## NaClO3 (P213, 20 atoms per cell, diffraction)
Measured results
unit cell volume: 283.6 Å³, or 14.18 Å³ per atom

## GdScS3 (Pnma, 20 atoms per cell, diffraction)
Measured results
unit cell volume: 424.8 Å³, or 21.24 Å³ per atom

## Ca5Hg3 (Cr5B3 type, I4/mcm, Z = 4)
Measured results
unit cell volume: 984.3 Å³, or 30.76 Å³ per atom

## Cu2FeSiSe4 (stannite, I-42m, 16 atoms per cell, 300 K)
Measured results
unit cell volume: 337.2 Å³, or 21.07 Å³ per atom

## Na3Al2Li3F12 (garnet, Ia-3d, 160 atoms per cell)
Measured results
unit cell volume: 1798 Å³, or 11.24 Å³ per atom

## C16H14CoN4O2S2 (P-1, 39 atoms per cell, 293 K, diffraction)
Measured results
unit cell volume: 459 Å³, or 11.77 Å³ per atom

## Bi2Te3 (R-3m, hexagonal axes, Z = 3, diffraction)
Measured results
unit cell volume: 508.1 Å³, or 33.87 Å³ per atom

## Tb2Au5F21 (P-1, Z = 2, diffraction)
Measured results
unit cell volume: 859.8 Å³, or 15.35 Å³ per atom

## YNi5 (P6/mmm, Z = 1, diffraction)
Measured results
unit cell volume: 81.92 Å³, or 13.65 Å³ per atom

## PaO2 (cubic, Fm-3m, 12 atoms per cell)
Measured results
unit cell volume: 167 Å³, or 13.92 Å³ per atom

## HfSe2 (P-3m1, Z = 1, X-ray diffraction)
Measured results
unit cell volume: 75.02 Å³, or 25.01 Å³ per atom

## K2Cd(CN)4 (spinel, Fd-3m, Z = 8)
Measured results
unit cell volume: 2117 Å³, or 24.06 Å³ per atom

## NbB2 (hexagonal, P6/mmm, Z = 1)
Measured results
unit cell volume: 27.46 Å³, or 9.15 Å³ per atom

## CsH (NaCl type (B1), Fm-3m, Z = 4)
Measured results
unit cell volume: 259.7 Å³, or 32.46 Å³ per atom

## Sr2Nb5O9 (P4/mmm, 16 atoms per cell, X-ray diffraction)
Measured results
unit cell volume: 206.5 Å³, or 12.91 Å³ per atom

## Ce3Ag4Sn4 (Immm, Z = 2, powder diffraction)
Measured results
unit cell volume: 535.5 Å³, or 24.34 Å³ per atom